Simulation summary

1. LiPd6Si4 (space group P-6m2): r2SCAN interband ε2 at 3 eV 15, interband ε2 at 5 eV 6.4
2. MgAl2O4 (space group Cmcm), +1.2% biaxial strain in the (001) plane: r2SCAN computed smallest valence-to-conduction band gap at the same k-point 6.019 eV
3. MoTe2 (space group P-6m2), isolated sheet, 2 layers: TASK surface EA 3.60 eV [measured: MoTe2 (P63/mmc): surface electron affinity = 4.14 eV (film, 5.6 nm, UPS valence edge combined with the Tauc gap)]
4. Sr2MgRuO6 (space group C2/m): r2SCAN Js 0.19 T, DOS spin polarization at EF 100 %
5. USnO (space group P4/nmm): r2SCAN mean Bader basin volume V_Bader of U 20.8 Å^3, mean Bader basin volume V_Bader of Sn 30.0 Å^3, mean Bader basin volume V_Bader of O 12.2 Å^3
6. La2Pt3CuP4 (space group P-4m2): r2SCAN heat of formation -1.09 eV per atom
7. Li2O2 (space group C2/m), electron transport: HSE06 + SOC (PF/τ)_max (300 K) 10 ×10¹⁰ W/(m K² s), (PF/τ)_max (600 K) 26 ×10¹⁰ W/(m K² s), (PF/τ)_max (900 K) 44 ×10¹⁰ W/(m K² s)
8. Cu2InGaO4 (space group P-3m1), Mg on Cu's site: r2SCAN with HSE06 band edges (+/0) charge transition level above the VBM 1.79 eV, (+/0) charge transition level below the CBM 0.08 eV
9. amorphous hafnium barium oxide (Hf0.89Ba0.11O1.89): r2SCAN+rVV10 (remark: a learned potential made the glass; this method failed its lab check; its conductivities tend to be low) Allen-Feldman thermal conductivity at room temperature 0.743 W m-1 K-1, α(300 K) 0.313 mm²/s
10. Rb2AcPaTe4 (space group P2/m): r2SCAN+rVV10 computed band gap Eg 0.00 eV
11. Fe2Pt2O7 (space group Fd-3m): r2SCAN+U mean Bader basin volume V_Bader of Fe 8.2 Å^3, mean Bader basin volume V_Bader of Pt 12.7 Å^3, mean Bader basin volume V_Bader of O 10.4 Å^3
12. CsCoF6 (space group C2/m): r2SCAN+U EFG tensor eigenvalue Vzz for Cs 4.44 ×10²¹ V/m², asymmetry parameter η of the Cs EFG tensor 0.39, Cs quadrupolar coupling constant CQ (absolute value) 0.368 MHz, highest-frequency Cs NQR line 0.078 MHz, EFG tensor eigenvalue Vzz for Co 18.8 ×10²¹ V/m², asymmetry parameter η of the Co EFG tensor 0.01